Crystal; Symmetry; System; measured; Functional; Remark; Calculated band gap [eV]
Ga4Al3PAs6; R3m; -; -; HSE; -; 1.82
KGdTe2; R-3m; -; -; r²SCAN0; -; 2.52
CdPb₃S₂Se₂; Pmm2; same cell size and shape as MgPb₃S₂Se₂; -; SCAN; doubtful: the gap is so narrow that the bands may be crossed or inverted; 0.08
La₆As₂SeS₃; C2/m; -; -; HSE; -; 0.00
GaSbO₄; Cmmm; -; -; HSE; -; 3.05
zirconium vanadium copper silicide (ZrVCu₂Si₄); P4mm; -; -; HSE12s; -; 0.00
indium aluminum antimonide (InAl₅Sb₆); Pm; biaxial ε∥ = +0.5%, (001) plane; -; GGA-PBEsol; -; 0.94
black P; Cmce; -; band gap = 0.34 eV (black phosphorus, orthorhombic, direct, bulk, approximate); rVV10; -; 0.00
SrLaNpO6; P-31c; -; -; HSE; -; 3.00
strontium gold phosphide (SrAuP); Immm; (100) slab, d_slab = 8.6 Å; -; HSE; -; 0.77
nickel titanium telluride (Ni₂TiTe₂); Pnma; -; -; r²SCAN; -; 0.00
2H-GaS; -; -; band gap = 2.53 eV (beta polytype, hexagonal, 300 K, photomodulated reflectance); GGA-PBEsol; -; 1.74